Simulation summary

* hexagonal Swarts reagent (#173): r2SCAN+rVV10 volume 16.6 Å³/atom; vs expt.: SbF3 (Ama2): volume 16.76 Å³/atom (diffraction)
* rhombohedral NaAcTeF$_2$ (#166): HSE volume 22.4 Å³/atom
* triclinic lithium titanium oxide (Li$_2$Ti$_3$O$_6$) (#2): r²SCAN volume 9.7 Å³/atom
* orthorhombic lithium lanthanum gold oxide (LiLaAu$_4$O$_8$) (#25): r²SCAN volume 14.6 Å³/atom
* rhombohedral barium fluorogermanate (#166): GGA-PBEsol volume 13.7 Å³/atom; vs expt.: volume 13.63 Å³/atom (diffraction)
* rhombohedral cesium tin oxide (Cs$_2$Sn$_2$O$_3$) (#166): r²SCAN volume 26.3 Å³/atom; vs expt.: Cs2Sn2O3 (Pnma): volume 26.63 Å³/atom (diffraction)
* Ga3AlN2P2 (Cmm2): PET-OMat-S (machine-learned potential) volume 15.7 Å³/atom
* Si3O4Br2Cl2 (I41): r²SCAN volume 29.3 Å³/atom